Simulation summary

NiPtInSb (space group P3m1, #156) by r²SCAN, harmonic => r2SCAN ratio of the top to the bottom of the first phonon gap (1 if gapless) 1.08, r2SCAN ZPE 24.8 meV/atom, vibrational contribution to the entropy at 298 K using the r²SCAN functional 154.0 J/(mol K)
L12 PtAu3 by PET-OMAD-S (machine-learned potential) => coefficient of linear expansion at 300 K averaged over the three principal axes 12.97 ppm/°C, mode-averaged Grüneisen parameter at T = 300 K 2.945, Cp at 300 K 100.96 J/(mol K), S(298.15 K) 179.52 J/(mol K)
stishovite (SiO2) (space group P42/mnm), at 16 GPa by PBEsol => lowest optical phonon frequency at Γ (imaginary shown as negative) 196.4 cm^-1, coefficient of linear expansion at 300 K averaged over the three principal axes 2.819 ppm/°C, linear thermal expansivity normal to the c-axis at 300 K 3.210 ppm/°C, linear thermal expansivity along c at 300 K 2.035 ppm/°C, mode-averaged Grüneisen parameter at T = 300 K 1.045, Cp at 300 K 39.99 J/(mol K) [measured: SiO2 (stishovite, P42/mnm): Grüneisen parameter = 1.6 (zero-pressure value, from shock and thermal expansion data); SiO2 (stishovite, P42/mnm) at ambient pressure: linear thermal expansion coefficient = 8 10⁻⁶/K (along a, 291 to 773 K), linear thermal expansion coefficient = 4.1 10⁻⁶/K (along c, 298 to 673 K), heat capacity = 42.93 J/(mol K) (298 K)]
calcite-type gallium borate (GaBO3) by PBEsol, quasi-harmonic to first order, at constant pressure => molar heat capacity Cp at 300 K using the PBEsol functional 78.0 J/(mol K)
LaB2C2 (space group I4/mcm) by r²SCAN, quasi-harmonic to first order, at constant pressure => heat capacity at constant pressure at 300 K (r2SCAN) 73.0 J/(mol K)
rhodium (Rh), pressurized to 15 GPa by PBEsol => coefficient of linear expansion at 300 K averaged over the three principal axes 5.856 ppm/°C, mode-averaged Grüneisen parameter at T = 300 K 2.132, Cp at 300 K 24.15 J/(mol K), S(298.15 K) 28.40 J/(mol K) [measured: Rh (Fm-3m) at ambient pressure: Grüneisen parameter = 2.23, heat capacity = 25.5 J/(mol K) (293 K, labelled c_v in source), standard entropy = 31.5 J/(mol K) (298.15 K, evaluated compilation); Rh (fcc, Fm-3m) at ambient pressure: linear thermal expansion coefficient = 8.5 10⁻⁶/K (293 to 373 K)]
Li4BaAl (space group P-3m1, #164), element: Ba by PBEsol, harmonic, at constant volume => PBEsol harmonic phonon heat capacity CV at 298 K 133.8 J/(mol K)
zircon lutetium orthovanadate (LuVO4) by PET-OMAD-S (machine-learned potential) => coefficient of linear expansion at 300 K averaged over the three principal axes 0.703 ppm/°C, mode-averaged Grüneisen parameter at T = 300 K 0.091, Cp at 300 K 115.32 J/(mol K), S(298.15 K) 134.82 J/(mol K) [measured: linear thermal expansion coefficient = 6.34 10⁻⁶/K (zircon, 298 to 1273 K, average over axes, high-temperature XRD)]